Formula  Space group  Case  Functional  Remark  Result  lab value
Ni2Pd3  P4/m  -  r2SCAN meta-GGA  -  largest atomic magnetic moment 1.02 Bohr magnetons; volume magnetization μ0M 0.49 T; abs((N_↑ − N_↓)/(N_↑ + N_↓)) at EF 80 %; energy by which FM order is favored over the best competing order 17 meV per magnetic atom  -
monoclinic C10H10LiNO3  #5  -  HSE06 hybrid DFT  -  theoretical electronic band gap 2.97 eV  -
tetragonal Rb2VBr2I4  #139  -  DFT (PBEsol)  -  cell volume per atom 35.7 Å^3/atom  -
KZrVF7  Pnna  -  r2SCAN+U  -  G-modulus 26.5 GPa; E 65.5 GPa; Poisson ratio 0.23; density 3.72 g cm⁻³; B 38.1 GPa; AU 1.8  -
trigonal Ra3CdGe2O8  #164  -  HSE06 hybrid DFT  -  theoretical electronic band gap 4.43 eV  -
hexagonal Co3Ni  #187  -  r2SCAN with spin–orbit coupling  -  orbital moment of Ni for c-axis magnetisation 0.043 Bohr magnetons; Ni orbital moment for magnetization along the a axis 0.042 Bohr magnetons  -
Cs2SrU2O7  I4/mmm  -  r2SCAN+U  -  ΔE_hull 0.0 meV per atom; density 6.91 g cm⁻³  -
monoclinic Ca8Y7Bi8ZrSe32  #12  -  HSEsol  -  theoretical electronic band gap 0.00 eV  -
monoclinic Na2RhSnO6  #14  -  HSE06 hybrid DFT  -  theoretical electronic band gap 1.20 eV  -
monoclinic PbP2O7  #4  -  r2SCAN meta-GGA  -  mean net atomic charge of Pb from Bader analysis 2.40 e; mean net atomic charge of P from Bader analysis 3.89 e; mean net atomic charge of O from Bader analysis -1.45 e  -
Y5NiGa2  Pbam  -  r2SCAN meta-GGA  -  average Bader volume of Y 18.8 Å³; average Bader volume of Ni 33.2 Å³; average Bader volume of Ga 35.9 Å³  -
orthorhombic Na2VBr2Cl2  #65  -  r2SCAN+U+rVV10  -  total magnetic moment per atom 0.00 Bohr magnetons per atom  -
monoclinic Ra2Pb3O8  #12  -  r2SCAN meta-GGA  -  nearest-neighbour bond length d(Pb–O) 2.16 Å; nearest-neighbour bond length d(Ra–O) 2.66 Å  -
LiLaPaN3  Cmcm  -  r2SCAN shifted to the HSE06 gap  -  theoretical onset energy in excess of the band gap Eg 0.50 eV; direct absorption onset at α = 10 μm⁻¹ 3.31 eV; direct optical absorption coefficient α at λ = 589 nm 0.00 per μm; ideal solar cell efficiency for a 0.5 μm thick absorber with direct absorption only 7.7 %  -
trigonal Ti2Re  #164  -  r2SCAN meta-GGA  -  density of states within about 0.2 eV of the Fermi energy 0.905 states/eV per atom; average band velocity magnitude at EF 3.133 10⁵ m/s; ħω_p (directional average) 4.457 eV; bare in-plane plasma frequency ωp,ab 3.600 eV; ħω_p,c 5.804 eV; bulk resistivity × MFP, directional mean 10.25 10⁻¹⁶ Ω m²  -
cubic CuCo4AlSe8  #216  -  r2SCAN meta-GGA  -  wavenumber of the highest-lying longitudinal polar phonon 358 cm^-1  -
3R-molybdenum sulfide selenide  -  F atom occupying a Se lattice site  DD-RSH-CAM  -  (+/0) charge transition level above the VBM 0.55 eV; (+/0) charge transition level below the CBM 0.79 eV; (0/-) charge transition level above the VBM 1.29 eV; (0/-) charge transition level below the CBM 0.05 eV  -
2H-tungsten diselenide  #194  Nb atom occupying a W lattice site, at the chemical potential limit most favorable to the defect  r2SCAN+rVV10 with HSE06 band edges  -  E_form (EF at midgap) -0.35 eV  -
triclinic Mn3(SeO3)4  #2  -  r2SCAN+U+rVV10  -  spin splitting between the valence band edges 1.18 eV; conduction band edge splitting ΔEc between spin channels 1.81 eV  -
rhombohedral In2Al2PSb3  #160  -  DFT (PBEsol)  -  lowest zone-center optical phonon frequency (negative if imaginary) 30.53 cm^-1  -
trigonal KUVCl6  #163  -  HSE06 hybrid DFT  -  theoretical electronic band gap 3.25 eV  -
orthorhombic TbTmS2Br2  #25  -  HSE06 hybrid DFT  4f levels left out  theoretical minimum direct band gap 3.75 eV  -
hexagonal BP (boron phosphide)  #186  -  HSE06 hybrid DFT  -  E_form -0.49 eV atom⁻¹  BP (F-43m): formation enthalpy = -115.5 kJ/mol, or -0.5984 eV/atom (298 K, fluorine combustion calorimetry)
Pd2Ni2Zn3  R-3m  -  MACE-MPA-0 (machine-learned potential)  -  lowest zone-center optical phonon frequency (negative if imaginary) 77.17 cm^-1  -